Calculated properties

Crystal	Symmetry	System	measured	Theory	Remark	Result
Mo<sub>3</sub>Pt<sub>5</sub>	Pbam, orthorhombic	-	-	PBEsol	-	lowest optical phonon at the zone centre (negative if imaginary) 64.66 cm⁻¹
Pm-3m LaAlO3(110) on Pnma LaGaO3(001)	-	-	-	r2SCAN+rVV10 with HSE06 band edges	-	valence offset (film less substrate) 0.19 eV; conduction offset (film less substrate) -0.44 eV
Ca<sub>12</sub>Zn<sub>6</sub>Ga	Im-3, cubic	-	-	r2SCAN	-	unscreened plasma energy of free electrons 2.25 eV; lowest plasmon 10.42 eV; plasmonic quality −ε1/ε2 at 633 nm 1.1; sunlight absorbed by an opaque piece 33 %; daylight through a 10 nm film 42 %; mean interband ε2 from 800 to 2500 nm 39
cubic NaClO<sub>3</sub>	-	-	refractive index = 1.54 (cubic, at 347.15 nm)	r2SCAN	-	largest Pockels coefficient 0.24 pm/V; largest n3r 0.86 pm/V; largest n3r over the permittivity along the field 0.17 pm/V; refractive index 1.525
Ca5Al2Sb6	Pbam	O on Sb's site, site 4h at 0.02 0.4 0.5, in the growth that favours it most	-	r2SCAN+rVV10 with HSE06 band edges	further charges may be stable	formation energy with Fermi level in mid gap 1.33 eV
LiInHfTeSe<sub>6</sub>	C2, monoclinic	-	-	r2SCAN+rVV10	-	formation energy -0.83 eV per atom
RuIrO<sub>4</sub>	Cmmm, orthorhombic	-	-	r2SCAN	-	field gradient Vzz (Ru) 13.0 ×10²¹ V/m²; field gradient's asymmetry (Ru) 0.98; quadrupole coupling size (Ru) 144 MHz; highest NQR line (Ru) 38.2 MHz
Bi<sub>4</sub>GeSe<sub>7</sub>	P-3m1, trigonal	vacant bismuth site (Vac<sub>Bi</sub>), site 2d at 1/3 2/3 0.15, in the growth that favours it most	-	r2SCAN+rVV10 with HSE06 band edges	By its imaginary polar vibration the perfect crystal would distort at 0 K, and these numbers are for the undistorted form	formation energy with Fermi level at valence band top (charge +1) 1.34 eV; formation energy with Fermi level at valence band top (charge -3) 1.96 eV
Mg<sub>5</sub>Sn<sub>3</sub>	Cmmm, orthorhombic	-	-	r2SCAN	-	shear modulus 12.0 GPa; Young's modulus 32.7 GPa; Poisson ratio 0.37; density 4.21 g/cm³; hydrostatic bulk modulus 39.3 GPa; universal anisotropy index 4.6
Rb<sub>3</sub>NbO<sub>4</sub>	I-42m, tetragonal	-	-	BEEF-vdW	-	mean electron effective mass 0.61 electron masses
CaSb<sub>2</sub>F<sub>12</sub>	C2, monoclinic	-	-	r2SCAN+rVV10	-	gap slope with pressure -46.2 meV/GPa; computed gap slope with log volume 0.88 eV; computed least direct gap slope with log volume 0.92 eV; hydrostatic bulk modulus 19.0 GPa
Cu7Ag	C2/m	-	-	r2SCAN	-	nearest neighbours (Cu–Cu) 2.50 Å; nearest neighbours (Cu–Ag) 2.58 Å
β-SrGe(PO<sub>4</sub>)<sub>2</sub>	-	holes	-	HSE06+SOC	-	Seebeck coefficient at 300 K (doping 1e+18 per cm³) 657 μV/K; Seebeck coefficient at 300 K (doping 1e+19 per cm³) 460 μV/K; Seebeck coefficient at 300 K (doping 1e+20 per cm³) 268 μV/K; Seebeck coefficient at 300 K (doping 1e+21 per cm³) 100 μV/K
RhPtSb<sub>2</sub>	P-3m1, trigonal	-	-	r2SCAN	-	electrons per atom (filled shells, Sb 5p) 3.2; band centre from the Fermi level (filled shells, Sb 5p) -4.21 eV
chalcopyrite CuInS2	I-42d	-1% biaxial strain in the (100) plane	unstrained CuInS2 (I-42d): volume = 21.22 Å³/atom (diffraction)	PBEsol	-	volume 20.6 Å³ per atom
orthorhombic Nb<sub>5</sub>B<sub>6</sub>(010) on top of tetragonal Pt<sub>2</sub>Si(100)	-	-	-	r2SCAN+rVV10	-	work of separation 4.16 J/m²; shortest distance across 2.59 Å; contact potential -1.09 eV
HgIn<sub>2</sub>Te<sub>2</sub>	P2<sub>1</sub>/m, monoclinic	-	-	r2SCAN+rVV10	elastically unstable	density 7.55 g/cm³
KH<sub>4</sub>F<sub>5</sub>	I4<sub>1</sub>/a, tetragonal	barium dopant on a potassium site (Ba<sub>K</sub>), in the growth that favours it most	-	r2SCAN with HSE06 band edges	-	formation energy with Fermi level at valence band top (charge +1) -4.56 eV; formation energy with Fermi level at valence band top (charge 0) 4.07 eV
Ti<sub>8</sub>AlC<sub>4</sub>	I4/m, tetragonal	-	-	r2SCAN	-	nearest neighbours (Ti–C) 2.09 Å; nearest neighbours (Ti–Al) 2.98 Å
MgHg<sub>2</sub>CdS<sub>4</sub>	I-42m, tetragonal	holes	-	r2SCAN+SOC	The undoped crystal's own electrons and holes change the coefficient by 10 μV/K or more up to 10¹⁸ per cm³ at 900 K, and the second set's often at heavier doping and lower temperature too. Those values hang on the gap, and on giving electrons and holes the same relaxation time. r2SCAN usually makes a gap too narrow. HSE06 gives these bands a gap of 1.74 eV	Seebeck coefficient at 900 K (doping 1e+18 per cm³) 738 μV/K; Seebeck coefficient at 900 K (doping 1e+19 per cm³) 554 μV/K; Seebeck coefficient at 900 K (doping 1e+20 per cm³) 358 μV/K; Seebeck coefficient at 900 K (doping 1e+21 per cm³) 172 μV/K
Ba3SrBi2S	Immm	-	-	r2SCAN+rVV10	-	mean Bader charge (Ba) 1.32 e; mean Bader charge (Sr) 1.41 e; mean Bader charge (Bi) -1.93 e; mean Bader charge (S) -1.50 e
KCeGeSe4	P21	-	-	r2SCAN+rVV10	-	net magnetic moment 0.14 μB per atom
PdCoO<sub>2</sub> on top of α-Ga<sub>2</sub>O<sub>3</sub>(0001)	-	-	-	r2SCAN	-	interface energy 0.08 J/m²
Si–O glass (33.3 at.% Si and 66.7 at.% O)	-	rhodium dopant on a silicon site (Rh<sub>Si</sub>), mean over sites	-	HSE06	this method failed its lab check; a learned potential made the glass; HSE06 spreads holes too much in silica	transition level above valence band (+1/0) 1.44 eV; transition level below conduction band (+1/0) 6.06 eV; transition level above valence band (0/-1) 3.52 eV; transition level below conduction band (0/-1) 3.97 eV; transition level above valence band (-1/-2) 5.88 eV; transition level below conduction band (-1/-2) 1.61 eV
YS<sub>2</sub>	C2/m, monoclinic	at 600 K	-	r2SCAN	-	frequency below which heat is carried (50%) 70 cm-1; frequency below which heat is carried (90%) 156 cm-1
Sr<sub>2</sub>CaMg<sub>2</sub>	P2<sub>1</sub>/m, monoclinic	-	-	r2SCAN	-	volume 39.6 Å³ per atom
Ca<sub>2</sub>MgZn<sub>3</sub>	P6<sub>3</sub>/mmc, hexagonal	silver dopant on a magnesium site (Ag<sub>Mg</sub>), 1 in 6	-	PET-MAD-S 1.6 (machine-learned potential)	-	substitution energy -0.37 eV
BaBi6O4(AsO4)4	P-1	-	-	r2SCAN	-	bulk modulus 54 GPa
Pb2WO5	C2/m	holes	-	r2SCAN+SOC	-	Seebeck coefficient at 600 K (doping 1e+18 per cm³) 698 μV/K; Seebeck coefficient at 600 K (doping 1e+19 per cm³) 499 μV/K; Seebeck coefficient at 600 K (doping 1e+20 per cm³) 301 μV/K; Seebeck coefficient at 600 K (doping 1e+21 per cm³) 103 μV/K
V<sub>2</sub>IrGe	P2<sub>1</sub>/m, monoclinic	-	-	r2SCAN+SOC	-	magnetic anisotropy constant 1.93 MJ/m³; magnetic anisotropy energy 0.33 meV per magnetic atom
ZnGe2O5	C2/c	-	-	PBEsol	-	lowest optical phonon at the zone centre (negative if imaginary) 48.79 cm⁻¹; mean electronic relative permittivity 3.977; long-wavelength refractive index (mean over directions) 1.994
Ta<sub>36</sub>AuSi<sub>17</sub>C<sub>18</sub>	P-6m2, hexagonal	-	-	r2SCAN	-	volume 13.8 Å³ per atom